cubic SrTiO3 (space group Pm-3m), +2.4% biaxial strain in the (111) plane by DFT-PBEsol => calculated minimum direct energy gap 1.936 eV; vs expt.: unstrained SrTiO3 (perovskite, Pm-3m): smallest direct gap = 3.75 eV (ellipsometry)
GeO (space group Pca2₁, orthorhombic), holes in the valence band by r2SCAN+SOC => peak thermoelectric power factor per relaxation time at room temperature 5.2 ×10¹⁰ W/(m K² s), peak thermoelectric power factor per relaxation time at 600 K 14 ×10¹⁰ W/(m K² s), peak thermoelectric power factor per relaxation time at 900 K 24 ×10¹⁰ W/(m K² s)
InZnMg₁₄ (space group P4/mmm, tetragonal) by DFT (r2SCAN) => ε_1 at 633 nm -32, imaginary part of the relative permittivity at 633 nm 11
Mg₂C₃ (space group C2/m, monoclinic), V_C, 2a site (0, 0, 0), most favorable growth conditions for the defect by r2SCAN with HSE06 band edges (remark: further charges may be stable) => ΔE_f(q = +2) with the Fermi energy at the VBM -0.50 eV, ΔE_f(q = +1) with the Fermi energy at the VBM 0.94 eV, ΔE_f(q = 0) with the Fermi energy at the VBM 2.49 eV, ΔE_f(q = -1) with the Fermi energy at the VBM 4.32 eV, ΔE_f(q = -2) with the Fermi energy at the VBM 6.23 eV